Simulation summary

We ran HSE06 hybrid DFT on Sr3P2 (space group P-3m1) and found that its theoretical band gap is 1.19 eV.
We ran r2SCAN+rVV10 on a-Zr0.9Hf0.1Ox (remark: a learned potential made the glass; this method failed its lab check; its conductivities tend to be low) and found that its Allen-Feldman thermal conductivity at 300 K is 1.04 W/m-K and its thermal diffusivity at 300 K is 0.406 mm²/s.
When Ca2ZrTiO6 (space group P4/mmm) is calculated with DFT (PBEsol), the heat of formation is -3.19 eV atom⁻¹.
We ran r2SCAN meta-GGA on Mg5PtZn4 (space group P4/mmm) and found that its stiffness coefficient c11 is 72.0 GPa, its stiffness coefficient c12 is 71.4 GPa, its stiffness coefficient c13 is 55.9 GPa, its stiffness coefficient c33 is 89.4 GPa, its stiffness coefficient c44 is 58.9 GPa and its stiffness coefficient c66 is 59.0 GPa.
When NiMgAs2O7 (space group P21/c, monoclinic) is calculated with r2SCAN+U shifted to the HSE06 gap, the static refractive index n(0) is 1.76, the high-frequency dielectric constant is 3.11, the RI at 589 nm is 1.79, the birefringence Δn at long wavelengths is 0.056, the refractive-index anisotropy at 589 nm is 0.059 and the V-number is 44.
We ran r2SCAN meta-GGA on HfZr3Mn8 (space group R3m) and found that its stiffness coefficient c11 is 185 GPa, its stiffness coefficient c12 is 24.9 GPa, its stiffness coefficient c13 is 22.4 GPa, its stiffness coefficient c33 is 187 GPa, its stiffness coefficient c44 is 75.8 GPa and its stiffness coefficient c14 is -5.0 GPa.
When Mn3Ni2O8 (space group Pmn21, orthorhombic) is calculated with Meep, on r2SCAN+U with the gap of HSE06, the extinction ratio of the wire-grid polariser at a wavelength of 248 nm is 42.7 dB and the wire-grid polarizer transmittance at 248 nm is 40 %.
We ran r2SCAN meta-GGA on KBi(NO3)Cl3 (space group P21/c) and found that its effective hole mass along a direction tilted 2° from the c axis is 1.3 m0 and its b-axis hole effective mass is 46 m0.
In experiments on BaSiF6 (R-3m), the volume is 13.08 Å³/atom (diffraction). When barium silicofluoride (space group R-3, rhombohedral) is calculated with r2SCAN meta-GGA, the average volume per atom is 13.5 Å3/atom.
We ran r2SCAN meta-GGA on YMg9Cu3 (space group C2/m) and found that its average volume per atom is 19.6 Å3/atom.
When the junction between InAs and In0.375Al0.625As0.5625P0.4375 on a (001) InP substrate is calculated with HSE06 + SOC, the conduction band offset of In0.375Al0.625As0.5625P0.4375 with respect to InAs is 0.910 eV, the valence band offset of InAs with respect to In0.375Al0.625As0.5625P0.4375 is 0.518 eV, the theoretical band gap E_g of InAs is 0.319 eV and the theoretical band gap E_g of In0.375Al0.625As0.5625P0.4375 is 1.75 eV.
We ran r2SCAN+rVV10 on Sc2GeTe4 (space group C2/m, monoclinic) and found that its stiffness coefficient c44 is 24.7 GPa, its stiffness coefficient c55 is 23.7 GPa, its stiffness coefficient c66 is 27.0 GPa, its stiffness coefficient c15 is -5.7 GPa, its stiffness coefficient c25 is -0.3 GPa and its stiffness coefficient c35 is 2.0 GPa.